Computed values

r²SCAN+rVV10 run on elpasolite Cs2LiLuCl6 finished: centre of the filled Cs p states = -5.68 eV
r²SCAN+rVV10 run on CuGa (R-3m) finished: magnetic moment = 0.0 μB/atom
r²SCAN+D4 run on P2Br3Cl4 (P-1) finished: formation energy = -0.6 eV/atom
PBE run on BaAlSi (P-6m2) finished: volume = 28 Å³/atom
PET-OMAD-S (machine-learned potential) run on rock-salt hafnium carbide finished: formation energy = -1.0 eV/atom [measured: formation enthalpy = -227 kJ/mol (298 K, combustion calorimetry)]
r²SCAN run on UGa3 (Pm-3m) finished: root-mean-square Fermi velocity = 6.80 10⁵ m/s
HSE06 run on SrYb2F6 (P-6) finished: theoretical band gap = 2.1 eV
SevenNet-l3i5 (machine-learned potential) run on (11-20) hcp lutetium surface, 10.5 Å film finished: surface energy = 0.8 J/m2
PBE run on cubic perovskite cesium cadmium fluoride (Pm-3m) (remark: doubtful) finished: hole mass (harmonic mean over directions) = 0.977 m_e
r²SCAN+U run on lithium manganese oxide (LiMn2O4) (Pm) finished: volume = 10 Å³/atom [measured: LiMn2O4 (Fd-3m): volume = 9.98 Å³/atom (diffraction)]
derived from perturbation theory for the dielectric response (r²SCAN) run on Ra4PtSe3 (Pm-3m) finished: largest principal refractive index = 2.39, mean Born charge of Pt = -2.29 e
LAK run on ordered Na0.5Li2.5P (R-3m) finished: magnetic moment = 0.0 μB/atom
r²SCAN+rVV10 run on orthorhombic bismuth selenide finished: density = 7.65 g/cm³, energy above competing phases = 11 meV/atom, cohesive energy = 3.07 eV/atom [measured: Bi2Se3 (R-3m): cohesive energy = 2.62 eV per atom (heats of formation); Bi2Se3 (rhombohedral, R-3m): density = 7.66 g/cm³ (293 K)]
r²SCAN+rVV10 run on ordered LaI2.25Br0.75 (Pmm2) finished: density = 5.35 g/cm³, energy above competing phases = 8 meV/atom, cohesive energy = 4.05 eV/atom
PBE run on sodium hexafluoroantimonate (NaSbF6) (Fm-3m) finished: formation energy = -2.5 eV/atom [measured: formation enthalpy = -2060 kJ/mol (298 K)]
PBE run on B2 MgSc finished: volume = 23 Å³/atom
HSE06 run on YBiO2Br2 (Pmma) finished: theoretical band gap = 4.3 eV
PBEsol run on layered LiRhO2, -0.8% uniaxial strain along [11-20] finished: lowest optical phonon at the zone centre (negative if imaginary) = 136.3 cm⁻¹
LDA run on (11-20) ordered In0.2Al0.8Sb surface (R3m), 6.6 Å film finished: surface ionization energy = 5.0 eV
PBE run on NpB2C (R-3m) finished: largest atomic moment = 2.93 μB, magnetisation = 0.00 T, size of the spin polarisation at Fermi level = 0.0 %, lead of parallel spins over the best other order = -2 meV per magnetic atom [measured: ordered moment = 0.3 μB (for Np, 4 K, 237Np Mössbauer spectroscopy)]
r²SCAN run on BaIrGe2As (I4mm) finished: density = 8.52 g/cm³, energy above competing phases = 51 meV/atom, cohesive energy = 4.62 eV/atom, states at Fermi level = 0.30 per eV per atom
PBE run on Ca2Pt3O8 (R-3m) finished: density = 7.06 g/cm³, energy above competing phases = 193 meV/atom, cohesive energy = 4.68 eV/atom
r²SCAN run on zinc-blende beryllium sulfide (F-43m), +2.4% uniaxial strain along [111] finished: volume = 15 Å³/atom
HSE06 run on MgScAlO4 (R3m) finished: theoretical band gap = 6.1 eV
PET-OMat-S+D3(BJ) (machine-learned potential) run on ordered AlAs0.5P0.5 (P-4m2), 3 + 3 superlattice finished: mean lattice thermal conductivity at 300 K = 37.30 W/(m K), lattice thermal conductivity across the c axis at 300 K = 42.99 W/(m K), lattice thermal conductivity along the c axis at 300 K = 25.92 W/(m K), mean lattice thermal conductivity at 300 K with a single isotope of each element = 37.30 W/(m K)
r²SCAN run on Pd3InBiSe2 (R-3m) finished: magnetic moment = 0.0 μB/atom
LDA run on argutite (germanium dioxide) finished: theoretical smallest direct gap = 1.565 eV [measured: band gap = 4.6 eV (rutile, single crystal, spectroscopic ellipsometry)]
r²SCAN+D4 run on HfNbS6 (Pm) finished: volume = 20 Å³/atom
PBE+D3(BJ) run on BiSb5Te9 (Cm), sheet, 1 layer finished: cleavage energy = 0.5 J/m2
r²SCAN run on SiO2: α-quartz with 3 C added, structure c0c0ee finished: energy from the start = -1.04 eV
r²SCAN run on ThVN3 (Ima2) finished: density = 9.11 g/cm³, cohesive energy = 6.48 eV/atom
HSE06 run on Cs2HgSn (Cmme) finished: theoretical least direct gap = 0.68 eV